Computed values

Formula, Symmetry, Case, Functional, Remark, Highest zone-center phonon frequency [cm-1], experiment
monoclinic lanthanum(III) tungstate, #15, -, r2SCAN, without LO-TO splitting, 960, "highest zone-centre phonon = 950 cm⁻¹ (alpha, modulated scheelite-type, powder, 300 K, Raman scattering)"
trigonal InGa5As3Sb3, #156, +2.4% biaxial strain parallel to (0001), N12, without LO-TO splitting, 253, -
trigonal Sn3Pt2S8Se2, #156, -, rVV10, without LO-TO splitting, 330, -
cubic Nb4Mn4Ni4Zn3Ga, #215, -, PBEsol, without LO-TO splitting, 261, -
tetragonal MnSnO4 (manganese tin oxide), #119, -, r2SCAN+U, without LO-TO splitting, 790, -
monoclinic In2Al3GaAs4P2, #8, -, PBEsol, without LO-TO splitting, 382, -
triclinic Co3Nb2O8 (cobalt niobium oxide), #2, -, SevenNet-l3i5 (machine-learned potential), without LO-TO splitting, 757, -
tetragonal Na2MgB4N4H20, #88, -, r2SCAN, has imaginary modes; without LO-TO splitting, 3508, -
Ag4IClBr2, I-4, -, r2SCAN, without LO-TO splitting, 175, -
tetragonal WOI3, #136, -, r2SCAN+U+rVV10, without LO-TO splitting, 485, -
IrN2, Pnnm, -, SevenNet-l3i5 (machine-learned potential), without LO-TO splitting, 743, -
Bi2S2Te, C2/m, +1.5% uniaxial strain along [100], HSE06+D3(BJ), without LO-TO splitting, 254, -
tetragonal intermetallic Ni2InAuSn2, #115, lattice fixed to that of Cu2InAuSn2, r2SCAN, without LO-TO splitting, 178, -
Si2CAs4, Aea2, -, PET-OMat-S (machine-learned potential), without LO-TO splitting, 1066, -
hexagonal Sr5As3H, #193, -, r2SCAN+rVV10, without LO-TO splitting, 636, -
Li2SnS3, C2/c, -, r2SCAN, without LO-TO splitting, 384, -
orthorhombic RuOI2, #71, -, optB88-vdW, without LO-TO splitting, 707, -
orthorhombic InAlPSb, #25, lattice fixed to that of InGaPSb, PBEsol, without LO-TO splitting, 379, -
tetragonal intermetallic HfNbZn6, #123, -, PET-OMat-S (machine-learned potential), without LO-TO splitting, 217, -
trigonal Cd3Zn3SeTe5, #156, 2 GPa, HSE06, without LO-TO splitting, 228, -
rhombohedral LuBiO3 (lutetium bismuth oxide), #148, 4 GPa, r2SCAN, without LO-TO splitting, 585, -
tetragonal Mn2VO6 (manganese vanadium oxide), #136, -, r2SCAN+U, without LO-TO splitting, 757, -
SrScNiAs2, I-4m2, -, PET-OMat-S (machine-learned potential), without LO-TO splitting, 306, -
rhombohedral In4S3SeTe2, #160, -, r2SCAN+D3(BJ), without LO-TO splitting, 270, -
LiCu2SbS4, I-4, -, r2SCAN, without LO-TO splitting, 392, -
rhombohedral Hf2TiCN, #160, -, PBEsol, without LO-TO splitting, 607, -
monoclinic Sr5N2Se2, #12, -, r2SCAN+rVV10, without LO-TO splitting, 375, -
AuPS2, Cm, -, PET-OMAD-S+D3(BJ) (machine-learned potential), without LO-TO splitting, 625, -
hexagonal intermetallic HfAuAl, #194, lattice fixed to that of NbAuAl, PBEsol, without LO-TO splitting, 346, -
monoclinic Cu3In2AlO6 (copper indium aluminum oxide), #12, -, r2SCAN, without LO-TO splitting, 707, -
trigonal BaGaSnH (barium gallium tin hydride), #156, -, r2SCAN, without LO-TO splitting, 1229, -
monoclinic InSi3C3N, #6, -, PET-OMat-S (machine-learned potential), without LO-TO splitting, 827, -